DFT results

| Crystal | Symmetry | Method | Volume [Å³/atom] | measured |
|---|---|---|---|---|
| Ga2S3 | R-3c | r2SCAN+SOC | 18 | Ga2S3 (Cc): volume = 21.34 Å³/atom (294 K, diffraction) |
| Sr8Mg | I4/mmm | PET-MAD-S 1.6 (machine-learned potential) | 52 | - |
| PtCd5 | P-62m | GGA-PBEsol | 19 | - |
| Lu2O | P-3m1 | BLYP | 19 | - |
| Zr4PtSi4 | C2/m | r2SCAN meta-GGA | 17 | - |
| Pb3Hf2O7 | I4/mmm | SevenNet-0 (machine-learned potential) | 15 | - |
| SbTe3 | P1 | r2SCAN+rVV10 | 34 | - |
| Y4ZnGa3 | Imm2 | revTPSS | 23 | - |